{"compound": "FeNi", "space_group": "#51", "experiment": "FeNi (P4/mmm): volume 11.49 Å³/atom (diffraction)", "method": "MACE-MPA-0 (machine-learned potential)", "cell volume per atom [Å3/atom]": 11.4}
{"compound": "a-HfO₂-Nb₂O₅-MgO-Al₂O₃ (15 mol% Nb₂O₅, 14.4 mol% MgO and 4.8 mol% Al₂O₃, balance HfO₂)", "method": "r²SCAN+rVV10", "remark": "a learned potential made the glass", "density (d) [g/cc]": 7.204, "E [GPa]": 129.362, "⟨CN_cation⟩": 5.981, "average bond length d_avg [Å]": 2.048, "formation energy per atom (E_form) [eV per atom]": -3.376}
{"compound": "chalcopyrite cadmium silicon diarsenide", "space_group": "#122", "system": "Si monovacancy", "method": "r²SCAN with HSE06 band edges", "remark": "further charges may be stable", "ZPL (h⁺ capture at q = -3) [eV]": 0.95, "E_rel (h⁺ capture at q = -3) [eV]": 0.12, "average vibrational quantum for hole capture by a center of charge -3 [meV]": 18, "lower bound on the Huang–Rhys factor S for hole capture in charge state -3": 7.1, "crossing-point barrier for nonradiative multiphonon hole capture by the center in charge state -3 [eV]": 1.36, "vertical emission energy for radiative hole capture by the -3 state [eV]": 0.82}
{"compound": "cesium tetrabromothallate", "space_group": "#19", "method": "r²SCAN+rVV10", "stiffness matrix element C44 [GPa]": 5.2, "stiffness matrix element C55 [GPa]": 4.7, "stiffness matrix element C66 [GPa]": 4.3}